Calculated properties

[DFT (r2SCAN)] TaMoO4 [C2/m]: D_calc = 8.15 g/cm3, energy relative to competing phases = 62 meV/atom, E_coh per atom = 6.69 eV/atom
[DFT-PBEsol] cubic zinc sulfide, uniaxially strained by +1.5% along [111] (remark: doubtful): mean lateral strain ε_lat = -0.264 %
[DFT (r2SCAN)] cotunnite-type lead fluoride(010) slab, d_slab = 7.7 Å: conduction band minimum below the vacuum level = 1.89 eV
[CHGNet 0.3.0 (machine-learned potential)] K2NaRhF6 [Fm-3m, cubic]: VRH shear modulus G = 14.56 GPa, VRH Young's modulus = 39.14 GPa, C11 = 74.80 GPa, C12 = 25.32 GPa, C44 = 10.06 GPa, ν_VRH = 0.344
[DFT-PBE] Ca2PdO3 [Immm, orthorhombic]: volume per atom = 13.5 Å³ per atom
[DFT-PBE] BaAg2 [Fd-3m, cubic]: volume per atom = 26.9 Å³ per atom; vs expt.: BaAg2 (Imma): volume 27.99 Å³/atom (293 K, diffraction)
[derived from HSE06 and from r2SCAN's bands fitted to HSE06's (with spin-orbit coupling)] ZnBe2S3 [Pmn2_1, orthorhombic], temperature: 300, bands: hse06, carriers: holes, doping: 19: bandgap calculated with spin–orbit coupling (SOC) = 3.67 eV
[r2SCAN+rVV10] Pt3B [Cmcm, orthorhombic], treated as non-magnetic: D_calc = 18.37 g/cm3, E_coh per atom = 6.37 eV/atom, density of states at the Fermi energy = 0.348 per eV per atom